Ba4Bi6In5 in Cmc21, no. 36 by r2SCAN+rVV10 => mean Bader basin volume (Ba) 30.8 Å³, mean Bader basin volume (In) 31.2 Å³, mean Bader basin volume (Bi) 44.7 Å³
Si5C2Ge3 in Cm by r2SCAN+rVV10 => density of states within about 0.2 eV of the Fermi level 0.068 states/eV per atom
Rb3Sc2Te6Y in C2/m, no. 12 by r2SCAN+rVV10 => distance to the next valence band 0.00 eV
GeHfTe4 in Cmc21, no. 36 by QSGW => theoretical band gap 0.83 eV [measured: band gap = 0.6 eV (UV-vis-NIR absorption)]
In2PdSr in Cmcm, no. 63 by DFT-r2SCAN => thermal expansion at 300 K (a) 13.4 ppm/K, thermal expansion at 300 K (b) 24.0 ppm/K, thermal expansion at 300 K (c) 16.1 ppm/K
Ga3Pd2Sr2 in C2/m, no. 12 by DFT-r2SCAN => elastic constant (C11) 84.5 GPa, elastic constant (C12) 32.7 GPa, elastic constant (C13) 20.7 GPa, elastic constant (C22) 90.3 GPa, elastic constant (C23) 45.3 GPa, elastic constant (C33) 79.7 GPa
Ga5La3O14Sn in P321, no. 150, Zr_La by r2SCAN with HSE06 band edges (remark: By its imaginary polar vibration the perfect crystal would distort at 0 K, and these numbers are for the undistorted form) => emission width at 300 K (electron capture at charge +2) 0.76 eV
SrRh2Ga2 in Fddd by HSE06 + SOC => undoped conductivity over relaxation time (300 K) 1.2 ×10¹⁸ per Ω m s, undoped conductivity over relaxation time (600 K) 6.1 ×10¹⁸ per Ω m s, undoped conductivity over relaxation time (900 K) 17 ×10¹⁸ per Ω m s
BaHPSr in Amm2, no. 38 by r2SCAN+rVV10 shifted to the HSE06 gap => refractive index at 589 nm (along a) 2.95, refractive index at 589 nm (along b) 3.02, refractive index at 589 nm (along c) 3.06
C5H16N2O10P2 in P-1, no. 2, at p = 1 GPa by r2SCAN+D3(BJ) (remark: doubtful: the cell isn't fully relaxed) => volume 8.1 Å³ per atom [measured: C5H16N2O10P2 (P-1) at ambient pressure: volume = 8.76 Å³/atom (193 K, diffraction)]
In2Sr2Zn15 in R-3m, no. 166 by DFT-r2SCAN => states at the Fermi level 0.22 per eV per atom
MnMoNbTi in F-43m, no. 216 by DFT-r2SCAN => plasma frequency 4.23 eV, rms Fermi velocity 3.17 ×10⁵ m/s, resistivity times mean free path 9.76 ×10⁻¹⁶ Ω m²